crystal & space group & system & theory & remark & result & experiment \\
\hline
BaCu2SnS4 & P3121 & - & HSE06+SOC & - & intrinsic a-axis conductivity normalised by the relaxation time τ at 900 K 0.00025 ×10¹⁸ per Ω m s; intrinsic electrical conductivity in the c direction divided by the relaxation time at 900 K 0.00021 ×10¹⁸ per Ω m s & - \\
RhPTe & P2$_{1}$/c & - & r2SCAN meta-GGA & - & zz component of the Rh electric-field-gradient tensor in its principal axis system 2.94 ×10²¹ V/m²; asymmetry parameter of the electric field gradient at Rh 0.66; zz component of the P electric-field-gradient tensor in its principal axis system 8.46 ×10²¹ V/m²; asymmetry parameter of the electric field gradient at P 0.09; zz component of the Te electric-field-gradient tensor in its principal axis system 23.1 ×10²¹ V/m²; asymmetry parameter of the electric field gradient at Te 0.80 & - \\
In$_{2}$Ti$_{8}$C$_{3}$N$_{3}$ & P$\bar{3}$m1 & - & r2SCAN meta-GGA & - & N_3d(E$_{F}$) of Ti in states/(eV·Ti atom) 0.61; N_5s(E$_{F}$) of In in states/(eV·In atom) 0.019; N_5p(E$_{F}$) of In in states/(eV·In atom) 0.12; N_2p(E$_{F}$) of C in states/(eV·C atom) 0.027; N_2p(E$_{F}$) of N in states/(eV·N atom) 0.049 & - \\
Y$_{3}$ZnN & Pmmm & - & r2SCAN+SOC & - & theoretical VBM–CBM gap 0.00 eV & - \\
hexagonal Pm (0001)/cubic BaF$_{2}$ (111) & - & - & r2SCAN+rVV10 & this method failed a lab check: work of separation & work of separation 0.624 J m⁻² & - \\
SnGeO$_{3}$ & R$\bar{3}$ & - & r2SCAN+rVV10 & - & frequency-pressure slope of the highest phonon mode 4.9 cm-1/GPa; Grüneisen parameter of the highest-frequency mode 0.18; minimum mode Grüneisen parameter for frequencies at or above 50 cm-1 -0.25; K$_{0}$ 26 GPa & - \\
IrHo & Pm$\bar{3}$m & - & revPBE & - & lattice constant a 3.429 angstrom & a = 3.383 Å (diffraction) \\
cubic TiIr$_{3}$ (110)/cubic GaP (110) & - & - & r2SCAN+rVV10 & - & minimum distance across the interface d$_{min}$ 2.19 angstrom; interface dipole barrier -0.0178 eV & - \\
cubic MoBaO$_{3}$ & - & (1 1 0) slab & r2SCAN meta-GGA & - & surface energy per unit area 1.40 J m⁻² & - \\
zircon-type tantalum orthoborate & - & temperature: 300 & Boltzmann equation in the hybrid HSE06 & - & average lattice thermal conductivity at 300 K from the Boltzmann transport equation (HSE06) 48.40 W m⁻¹ K⁻¹; κ$_{L}$ along the lowest-κ direction at 300 K (HSE06, BTE) 44.70 W m⁻¹ K⁻¹; ratio of largest to smallest principal lattice thermal conductivity at 300 K from the phonon Boltzmann equation at the HSE06 level 1.25; mean ratio of phonon linewidth to phonon frequency at 300 K from the Boltzmann equation with HSE06 force constants 0.62 %; proportion of lattice thermal conductivity due to interband phonon tunnelling at 300 K (Boltzmann transport, HSE06) 0.94 % & - \\
Pd$_{2}$Mg$_{3}$La & P6/mmm & - & r2SCAN meta-GGA & - & real dielectric function ε$_{1}$(633 nm) -10; imaginary relative permittivity (2nk) at 633 nm 11 & - \\
ScAsS$_{3}$ & Pnma & - & HSE06+SOC & - & undoped Seebeck coefficient at 900 K in the density-of-states scattering model -821 μV K⁻¹ & - \\
TaRh$_{2}$Ge & I4/mmm & - & r2SCAN meta-GGA & - & colour parameter L* 77; colour parameter a* -1; b* coordinate in CIELAB colour space 1; CIE 1976 a,b chroma 1 & - \\
SnAu$_{2}$U & R$\bar{3}$m & - & BEEF-vdW & doubtful: it includes the strain energy of another functional's geometry & formation energy per atom -0.26 eV atom⁻¹ & - \\
tetragonal Mn$_{3}$Ga (001)/cubic KNiF$_{3}$ (100) & - & - & r2SCAN+rVV10 & this method failed a lab check: work of separation & work of separation 1.86 J m⁻² & - \\
gallium sesquitelluride & Cc & antimony dopant on a tellurium site, site 4a at 0.17 0.08 0.39 & r2SCAN+rVV10 with HSE06 band edges & - & (-/0) defect level above the top of the valence band 0.03 eV; (-/0) defect level below the bottom of the conduction band 1.32 eV & - \\
Sn$_{4}$As$_{3}$Se & C2/m & - & r2SCAN+rVV10 & - & shear modulus 29.0 GPa; Young's modulus E 76.3 GPa; Poisson's ratio σ 0.32; density 6.70 g/cm^3; B 69.5 GPa; A$_{U}$ 0.51 & - \\
Pd8Ge2Se & C2/m & - & r2SCAN meta-GGA & - & colour parameter L* 78; colour parameter a* 2; b* coordinate in CIELAB colour space 4; CIE 1976 a,b chroma 4 & - \\
Ga$_{3}$PtLa & I4mm & (1 0 0) slab, 8.7 Å film & rev-vdW-DF2 & - & near-Fermi-level density of states (DOS, window half-width ≈ 0.2 eV) 0.577 states/eV per atom & - \\
PdSi on top of Si (001), with interfacial As & - & - & r2SCAN with HSE06 band edges & this method failed its lab check & electron Schottky barrier 0.39 eV; hole Schottky barrier 0.72 eV & - \\
Al$_{2}$BaSi$_{2}$ & Cmcm & free carriers (electrons) & r2SCAN+SOC & The undoped crystal's own electrons and holes change the coefficient by 10 μV/K or more up to 10²¹ per cm³ at 300 K, up to 10²¹ at 600 K and up to 10²¹ at 900 K, and the second set's often at heavier doping and lower temperature too. Those values hang on the overlap, and on giving electrons and holes the same relaxation time. r2SCAN can close a real gap & Seebeck coefficient at 300 K and a carrier concentration of 1e+19 cm⁻³ -6 μV K⁻¹; Seebeck coefficient at 300 K and a carrier concentration of 1e+20 cm⁻³ -6 μV K⁻¹; Seebeck coefficient at 300 K and a carrier concentration of 1e+21 cm⁻³ -3 μV K⁻¹ & - \\
AgVZr$_{2}$N & P4/mmm & - & r2SCAN meta-GGA & - & absorption cross section per particle volume (C$_{abs}$/V) for a small sphere immersed in water, 400 to 700 nm 15 μm²/μm³; absorption cross section per particle volume (C$_{abs}$/V) for a small sphere immersed in water, 700 to 1350 nm 5.3 μm²/μm³ & - \\
ScRbS$_{2}$ & P6$_{3}$/mmc & on the lattice of CsScS2 & DFT (PBEsol) & - & electron effective mass m* 0.68 m_0 & - \\
InZn$_{2}$SiAs$_{4}$ & I$\bar{4}$2m & - & r2SCAN meta-GGA & - & nearest-neighbour bond length d(Si–As) 2.37 angstrom; nearest-neighbour bond length d(Zn–As) 2.45 angstrom; nearest-neighbour bond length d(In–As) 2.63 angstrom & - \\
OsK$_{2}$Rb$_{2}$O$_{4}$ & C2/m & - & r2SCAN meta-GGA & - & net magnetization 0.00 μB/atom & - \\
Ni$_{7}$Hf$_{3}$As$_{4}$ & C2/m & - & r2SCAN meta-GGA & - & mean Bader basin volume V$_{Bader}$ of Hf 13.1 Å³; mean Bader basin volume V$_{Bader}$ of Ni 12.0 Å³; mean Bader basin volume V$_{Bader}$ of As 17.1 Å³ & - \\
BaTiNiAs2 & I-4m2 & (100) surface, 6.0 Å film & r2SCAN+rVV10 & doubtful: it includes the strain energy of another functional's geometry & surface energy per unit area 1.39 J m⁻² & - \\
MnCu3 & I4/mmm & - & r2SCAN meta-GGA & - & zz component of the Mn electric-field-gradient tensor in its principal axis system 0.87 ×10²¹ V/m²; asymmetry parameter of the electric field gradient at Mn 0.00; magnitude of the Mn quadrupole coupling constant 6.95 MHz; position of the highest-frequency peak in the manganese NQR spectrum 2.09 MHz & - \\
MnNpO$_{6}$H$_{2}$ & P$\bar{1}$ & - & r2SCAN+U & - & net magnetization 0.40 μB/atom & - \\
Si$_{0.8}$Ga$_{0.2}$O$_{1.9}$/4H-SiC interface & - & - & dielectric-dependent PBE0 & a learned potential made the glass & theoretical insulator bandgap E$_{g}$ 8.220 eV & - \\
Pd$_{4}$Hf$_{3}$P$_{3}$ & Pnma & - & r2SCAN meta-GGA & - & Drude plasma frequency 1.88 eV; RMS Fermi velocity 2.24 ×10⁵ m/s; product of electrical resistivity ρ and carrier mean free path λ 34.1 ×10⁻¹⁶ Ω m²; lowest free-carrier plasma energy 1.61 eV; maximum plasma frequency 2.03 eV; best-axis ρλ 28.1 ×10⁻¹⁶ Ω m² & - \\
C$_{6}$H$_{4}$Cl$_{2}$CuN$_{2}$S & P2$_{1}$/m & - & HSE06 hybrid DFT & - & theoretical VBM–CBM gap 2.50 eV & - \\